Computed values

1. molybdenite (MoS$_2$) (P6$_3$/mmc), Ru at an interstitial site, growth conditions giving the lowest defect formation energy: r2SCAN+rVV10 with HSE06 band edges (remark: further charges may be stable) defect formation energy of the +2 charge state for E$_F$ at the valence band edge 2.02 eV, defect formation energy of the +1 charge state for E$_F$ at the valence band edge 2.47 eV, defect formation energy of the 0 charge state for E$_F$ at the valence band edge 2.81 eV, defect formation energy of the -1 charge state for E$_F$ at the valence band edge 3.62 eV, defect formation energy of the -2 charge state for E$_F$ at the valence band edge 4.82 eV
2. monoclinic GaTe (C2/m): RPBE (remark: it relaxed far from the starting structure; without LO-TO splitting) highest Γ-point phonon frequency 262 cm-1; vs experiment: highest zone-centre phonon = 283 cm⁻¹ (monoclinic layered, single crystal, 300 K, micro-Raman)
3. Rh$_6$IrCu (C2/m): r2SCAN meta-GGA absorption cross section per unit volume of a small sphere in water from 400 to 700 nm 6.8 μm²/μm³, absorption cross section per unit volume of a small sphere in water from 700 to 1350 nm 1.3 μm²/μm³
4. double perovskite NaLa$_2$TaO$_6$, (100) biaxial strain, ε = +2.4%: revM06 calculated E$_g$ (direct) 7.775 eV
5. V3RhPt4 (Amm2): r2SCAN meta-GGA a 4.385 Å, cell parameter along the b axis 5.408 Å, c-axis length 9.545 Å, mass density 15.20 g/cm^3, nearest-neighbor distance averaged over all atoms 2.670 Å, minimum first-shell distance around Pt 2.661 Å
6. Ti$_4$AgBi (Cmmm): r2SCAN meta-GGA calculated energy gap including spin-orbit interaction 0.00 eV
7. YScS$_3$ (Pnma), absolute temperature 300 K: r2SCAN meta-GGA median phonon mean free path for heat conduction 8.1 nm, median group velocity v$_g$ of the heat carriers 2.7 km s⁻¹, median relaxation time of heat-carrying phonons 3.1 ps
8. Rb$_4$AgBr$_3$ (Cmmm): r2SCAN+rVV10 shifted to the HSE06 gap calculated absorption onset relative to the band gap 0.00 eV, direct absorption edge (α = 10 μm⁻¹) 2.64 eV, direct absorption coefficient at 589 nm 0.00 per μm, limiting efficiency of a 0.5-micrometre-thick solar cell based on the direct absorption spectrum 12.0 %
9. ordered GaAs$_{0.875}$P$_{0.125}$ (F-43m), interstitial As: r2SCAN with HSE06 band edges number of unpaired electrons in the +1 charge state 0.00, number of unpaired electrons in the 0 charge state 1, number of unpaired electrons in the -1 charge state 0.00
10. SrB$_4$O$_7$ (Pmn2$_1$), neutral B vacancy, 4b position, fractional coordinates (0.25, 0.82, 1.0), boron-rich conditions: r2SCAN meta-GGA defect formation energy (no ionic relaxation) 11.56 eV, net moment change 1 μ_B
11. I4/mcm Ir3Si(001) on Pcca BiGaO3(001): r2SCAN+rVV10 shortest interatomic distance across the interface 1.65 Å, interface dipole potential step ΔV -0.47 eV
12. Cr$_3$MnO$_8$ (Cm): r2SCAN+rVV10 max. atomic spin moment m$_s$ 2.695 μ_B
13. CuBC$_4$N$_4$ (P-43m), Mn-for-Cu substitution, 1 out of 4: r2SCAN+rVV10 cell spin magnetic moment 4 μ_B, max. atomic spin moment m$_s$ 3.445 μ_B
14. Mo$_3$B$_4$ (Immm): GGA-PBEsol net magnetic moment μ 0.00 μ_B/atom
15. CdCo2Se4 (Fd-3m): r2SCAN meta-GGA convex hull distance ΔE$_{hull}$ 52 meV/atom, cohesive energy per atom 3.36 eV atom⁻¹, mass density 6.50 g/cm^3
16. InMoO4 (Cmmm): r2SCAN+U vibrational Helmholtz energy A$_{vib}$ at 50 K 68 meV/atom, vibrational Helmholtz energy A$_{vib}$ at 100 K 66 meV/atom, vibrational Helmholtz energy A$_{vib}$ at 200 K 58 meV/atom, vibrational Helmholtz energy A$_{vib}$ at 298 K 42 meV/atom, vibrational Helmholtz energy A$_{vib}$ at 600 K -43 meV/atom, vibrational Helmholtz energy A$_{vib}$ at 1000 K -210 meV/atom
17. (0001)-oriented Zr$_5$CuBi$_3$ surface (P6$_3$/mcm), terminated by Zr (out of Zr$_2$Cu), with Zr$_3$Bi$_3$ beneath: r2SCAN meta-GGA workfunction 3.25 eV
18. PtGeSeS$_2$ (C2/m), absolute temperature 600 K: r2SCAN+rVV10 lattice thermal conductivity along the a axis 0.92 W m⁻¹ K⁻¹, κ$_L$ along b 20 W m⁻¹ K⁻¹, phonon thermal conductivity parallel to c 0.80 W m⁻¹ K⁻¹
19. CdSb$_2$ (P-3m1): r2SCAN+rVV10 bulk elastic modulus 49 GPa
20. Co$_4$Si (I4/m): r2SCAN meta-GGA average Co Bader charge -0.02 e, average Si Bader charge 0.08 e
21. Ta4Pt5Sn5 (I-4): r2SCAN meta-GGA electron mass m* in the basal (ab) plane 1.6 m₀, electron effective mass m$_e$* along the c direction 0.60 m₀
22. MnCo3Zn2 (Cmmm): r2SCAN meta-GGA mean Bader basin volume V$_{Bader}$ of Mn 10.9 Å3, mean Bader basin volume V$_{Bader}$ of Co 12.3 Å3, mean Bader basin volume V$_{Bader}$ of Zn 11.6 Å3
23. YFeO$_3$ (R3m): HSE06 hybrid DFT calculated min. direct gap 3.14 eV; vs experiment: YFeO3 (Pnma): band gap = 2.6 eV
24. Rh$_3$InSnSe$_2$ (R-3m): r2SCAN + SOC (remark: The undoped crystal's own electrons and holes change the coefficient by 10 μV/K or more up to 10²⁰ per cm³ at 300 K, up to 10²¹ at 600 K and up to 10²¹ at 900 K, and the second set's often at heavier doping and lower temperature too. Those values, of which some even have their sign reversed, hang on the overlap, and on giving electrons and holes the same relaxation time. r2SCAN can close a real gap. HSE06 gives these bands no gap) ratio of a-axis electrical conductivity to relaxation time at 300 K without doping 61 ×10¹⁸ per Ω m s, ratio of a-axis electrical conductivity to relaxation time at 600 K without doping 66 ×10¹⁸ per Ω m s, ratio of a-axis electrical conductivity to relaxation time at 900 K without doping 73 ×10¹⁸ per Ω m s, σ$_c$/τ (undoped, 300 K) 55 ×10¹⁸ per Ω m s, σ$_c$/τ (undoped, 600 K) 60 ×10¹⁸ per Ω m s, σ$_c$/τ (undoped, 900 K) 70 ×10¹⁸ per Ω m s
25. Sn2Te3 (R-3m), P substituting for Te (3-fold site), 1 in 21: HSE06 hybrid DFT (remark: doubtful: it includes the strain energy of another functional's geometry) ΔE$_{sub}$ 1.02 eV
26. Pr11Ni4In9 (Cmmm), (110) surface, ending in Pr over PrIn: r2SCAN meta-GGA workfunction 2.81 eV
27. (10-10)-oriented Ge$_3$N$_4$ surface (P31c), terminated by 2 Ge, with N beneath, from the bulk band edges: HSE06 hybrid DFT surface ionization potential 7.13 eV
28. BaBe$_2$Si$_2$O$_7$ (Pmn2$_1$), N-for-O substitution, Wyckoff position 2a (0, 0.78, 0.41): r2SCAN with HSE06 band edges number of unpaired electrons in the +3 charge state 0.00, number of unpaired electrons in the +2 charge state 1, number of unpaired electrons in the +1 charge state 0.00, number of unpaired electrons in the 0 charge state 1, number of unpaired electrons in the -1 charge state 0.00
29. Co$_9$B (Cmcm): r2SCAN meta-GGA mass density 8.67 g/cm^3, cohesive energy per atom 4.90 eV atom⁻¹, DOS at the Fermi level 0.79 per eV per atom
30. C$_{24}$H$_{48}$N$_2$O$_2$ (P-1): r2SCAN+rVV10 second-order elastic constant C$_{45}$ -1.0 GPa, second-order elastic constant C$_{46}$ 0.6 GPa, second-order elastic constant C$_{56}$ 0.1 GPa
31. Zn$_8$FeGa$_3$O$_9$N$_3$ (P1): r2SCAN meta-GGA ΔE$_f$ -1.33 eV atom⁻¹
32. AuZn$_3$ (Pmmn): r2SCAN meta-GGA volume per atom 14.8 Å3/atom; vs experiment: AuZn3 (Pm-3n): volume = 15.43 Å³/atom (diffraction)